r2SCAN predicts that Ga<sub>12</sub>Mg (space group Im-3, no. 204) has a distance between nearest gallium atoms of 2.76 Å and a Mg–Ga nearest-neighbor distance of 2.87 Å.
r2SCAN predicts that PuRaF<sub>6</sub> (space group R-3m, no. 166) has a magnetic moment at the Pu site of 3.51 μB.
r2SCAN gives Rb<sub>2</sub>SeO<sub>3</sub> (space group P321, no. 150) an electronic band gap at the r2SCAN level without SOC of 4.74 eV.
r2SCAN gives Au<sub>5</sub>CuSi (space group P4/mmm, no. 123) a Cu 3d contribution to N(E<sub>F</sub>) in states per eV per Cu atom of 0.11, an Au 5d contribution to N(E<sub>F</sub>) in states per eV per Au atom of 0.11 and a Si 3p contribution to N(E<sub>F</sub>) in states per eV per Si atom of 0.48.
r2SCAN+U predicts that a (111) slab of V<sub>2</sub>TiO<sub>4</sub> (space group Ama2, no. 40) (remark: may be polar) has an E<sub>surf</sub> of 1.29 J/m².
r2SCAN predicts that TaHf<sub>2</sub>Ca<sub>3</sub>N<sub>6</sub> (space group C2/m, no. 12) has an electric field gradient V<sub>zz</sub> at Hf of 6.30 ×10²¹ V/m², an asymmetry parameter η of the Hf EFG tensor of 0.20, an unsigned quadrupole coupling constant (QCC) of Hf of 514 MHz, a highest pure quadrupole resonance frequency of hafnium of 110 MHz, an electric field gradient V<sub>zz</sub> at Ta of -9.51 ×10²¹ V/m² and an asymmetry parameter η of the Ta EFG tensor of 0.07.
PBEsol gives a neutral missing cadmium atom (site 2 of 2) in SnCd<sub>4</sub>S<sub>5</sub> (space group I4/mmm, no. 139) (50 atoms per supercell, pure elements as reference) a defect formation energy of 0.99 eV.
AM05 gives Cs3SeO4H (space group P-43m) (on the lattice of Cs3SO4H) a lowest Γ-point phonon frequency excluding acoustic modes (imaginary reported as negative) of 21.87 cm^-1.
r2SCAN predicts that Ir<sub>2</sub>RuW (space group Cmcm, no. 63) has a free-carrier plasma energy without interband screening of 4.87 eV, a minimum unscreened plasma energy over polarizations of 4.60 eV, an opaque-surface solar absorptance α<sub>sol</sub> of 39 %, a luminous transmittance T<sub>lum</sub> for a 10 nm thin film of 10 %, a hyperbolic bandwidth of 0.00 eV and an average interband ε₂ between 800 and 2500 nm of 34.
r2SCAN gives HgBaO<sub>2</sub> (space group R-3m, no. 166) (calculated at 300 K) a cutoff frequency for 50% of the phonon heat transport in 100 nm grains of 39 cm^-1 and a cutoff frequency for 90% of the phonon heat transport in 100 nm grains of 116 cm^-1.
TASK predicts that MgZnSe2 (space group R-3m) (-2% biaxial strain in the (0001) plane) has a calculated lowest direct band-gap energy E<sub>dir</sub> of 2.183 eV.
HSE06 gives olivine-type sodium lutetium germanate a calculated smallest valence-to-conduction band separation at the same k-point of 5.54 eV, a calculated E<sub>g</sub>^SOC of 5.51 eV and a calculated direct band gap with SOC of 5.52 eV.
r2SCAN predicts that chalcopyrite ZnSiP<sub>2</sub> has a slope of ω(P) for the highest-energy phonon of 6.9 cm-1/GPa, a mode Grüneisen parameter γ of the highest optical phonon of 1.33, a minimum phonon Gruneisen parameter with a low-frequency cutoff of 50 cm-1 of -0.5 and a modulus of volume elasticity of 94 GPa. In the lab, it shows a bulk modulus of 97.5 GPa (powder).
r2SCAN+rVV10 gives CaI2 (space group P-3m1) a bulk modulus of 14 GPa.
r2SCAN predicts that RhY<sub>6</sub>P<sub>2</sub>S<sub>3</sub> (space group C2/m, no. 12) has a free-carrier plasma energy without interband screening of 2.41 eV, a minimum unscreened plasma energy over polarizations of 1.81 eV, a lowest plasmon energy of 16.39 eV, an opaque-surface solar absorptance α<sub>sol</sub> of 59 %, a luminous transmittance T<sub>lum</sub> for a 10 nm thin film of 49 % and a hyperbolic bandwidth of 0.00 eV.
HSE06 predicts that the Ni 2p3/2 core level of BaNi2P4 (space group I4/mmm) has an E<sub>B</sub> referred to the Fermi level of 850.66 eV.
r2SCAN with spin–orbit coupling gives holes in ZnRe2O8 (space group P-3m1) a maximum PF/τ at 300 K of 25 ×10¹⁰ W/(m K² s), a maximum PF/τ at 600 K of 34 ×10¹⁰ W/(m K² s) and a maximum PF/τ at 900 K of 33 ×10¹⁰ W/(m K² s).
r2SCAN+U predicts that orthorhombic MnNdO<sub>3</sub> (remark: 4f levels left out; 4f moments left out) has a pressure coefficient of the band gap dE_g/dP of -56.7 meV/GPa, a calculated V(dE_g/dV) of 8.36 eV, a calculated volume deformation potential of the minimum direct band gap of 7.96 eV, a logarithmic derivative of the magnetic moment with respect to volume of 0.15 and a hydrostatic bulk modulus of 147 GPa.
r2SCAN predicts that ordered SrPd<sub>2</sub>Sn<sub>0.5</sub>Si<sub>1.5</sub> (space group P-4m2, no. 115) has an elastic constant C<sub>11</sub> of 150 GPa, an elastic constant C<sub>12</sub> of 55.2 GPa, an elastic constant C<sub>13</sub> of 86.2 GPa, an elastic constant C<sub>33</sub> of 138 GPa, an elastic constant C<sub>44</sub> of 46.6 GPa and an elastic constant C<sub>66</sub> of 32.1 GPa.
r2SCAN predicts that CuBC<sub>4</sub>N<sub>4</sub> (space group P-43m, no. 215) has a largest thickness-shear coupling k² of 3.5 %, a largest thin-film piezoelectric coefficient e<sub>31</sub>,f of 0.15 C/m2 and a highest piezoelectric harvester figure of merit of 0.8 GPa.
r2SCAN+rVV10 predicts that PdCaTe (space group F-43m, no. 216) has a calculated E<sub>g</sub> of 0.51 eV.
r2SCAN predicts that Ba4IrAg (space group C2/c) has a maximum ρλ over the transport axes of 104 ×10⁻¹⁶ Ω m².
PBEsol predicts that La2InSb4 (space group P-4m2) has a mass density of 7.02 g cm⁻³, a formation energy ΔE<sub>cp</sub> relative to the most competing phases of -6 meV atom⁻¹ and a DOS at E<sub>F</sub> of 0.28 per eV per atom.
PBEsol gives K<sub>2</sub>CsAsO<sub>4</sub> (space group I-42m, no. 121) (at 5 gigapascals) a cell volume per atom of 17.8 A^3/atom.
r2SCAN predicts that filled skutterudite Os<sub>4</sub>NdSb<sub>12</sub> has an electric field gradient V<sub>zz</sub> at Nd of 0.00 ×10²¹ V/m², an electric field gradient V<sub>zz</sub> at Sb of -21.7 ×10²¹ V/m², an asymmetry parameter η of the Sb EFG tensor of 0.47, an unsigned quadrupole coupling constant (QCC) of Sb of 285 MHz and a highest pure quadrupole resonance frequency of antimony of 82.3 MHz.
PBEsol predicts that Au<sub>2</sub>La (space group Imma, no. 74) has a ΔH<sub>f</sub> of -0.79 eV atom⁻¹.
HSE06 gives substitutional carbon on the oxygen site in delafossite CuYO<sub>2</sub> (space group R-3m, no. 166) an ε(0/1-) − E<sub>v</sub> of 2.11 eV, an E<sub>c</sub> − ε(0/1-) of 1.80 eV, an ε(1-/2-) − E<sub>v</sub> of 2.84 eV and an E<sub>c</sub> − ε(1-/2-) of 1.08 eV.
r2SCAN+rVV10 with HSE06 band edges predicts that substitutional bromine on the sulfur site in TlGeS<sub>2</sub> (space group Pnma, no. 62) (4c site (0.01, 0.25, 0.92)) has an ε(1+/1-) − E<sub>v</sub> of 1.24 eV and an E<sub>c</sub> − ε(1+/1-) of 0.87 eV.
r2SCAN+rVV10 gives LuICl<sub>2</sub> (space group C2/m, no. 12) a Lu 5d electron count per atom (filled states) of 1.8, a Lu 4f electron count per atom (filled states) of 14, an occupied Lu 4f band centre relative to the VBM of -3.68 eV, an I 5p electron count per atom (filled states) of 5.3, an occupied I 5p band centre relative to the VBM of -0.81 eV and a Cl 3p electron count per atom (filled states) of 5.4.
HSE06 predicts that Sc2Al2GaN5 (space group R-3m) has a mass density of 4.870 g cm⁻³, a mean nearest-neighbor separation of 2.111 Å, an a-axis length of 3.025 Å, a c-axis lattice parameter of 36.61 Å and an average of the 6 shortest interatomic distances from the Al site of 2.087 Å.
r2SCAN+rVV10 predicts that La<sub>3</sub>PTe<sub>2</sub> (space group Immm, no. 71) has an electric field gradient V<sub>zz</sub> at P of 2.48 ×10²¹ V/m², an asymmetry parameter η of the P EFG tensor of 0.20, an electric field gradient V<sub>zz</sub> at Te of -3.61 ×10²¹ V/m² and an asymmetry parameter η of the Te EFG tensor of 0.71.
r2SCAN with spin–orbit coupling predicts that conduction electrons in PbSe<sub>3</sub> (space group P2<sub>1</sub>/m, no. 11) (remark: The undoped crystal's own electrons and holes change the coefficient by 10 μV/K or more up to 10¹⁸ per cm³ at 300 K, up to 10¹⁹ at 600 K and up to 10²⁰ at 900 K, and the second set's often at heavier doping and lower temperature too. Those values, of which some even have their sign reversed, hang on the gap, and on giving electrons and holes the same relaxation time. r2SCAN usually makes a gap too narrow. HSE06 gives these bands a gap of 0.39 eV) has a Seebeck coefficient α for a doping density of 1e+18/cm³ at 300 K of -380 μV K⁻¹, a Seebeck coefficient α for a doping density of 1e+19/cm³ at 300 K of -218 μV K⁻¹, a Seebeck coefficient α for a doping density of 1e+20/cm³ at 300 K of -81 μV K⁻¹ and a Seebeck coefficient α for a doping density of 1e+21/cm³ at 300 K of -46 μV K⁻¹.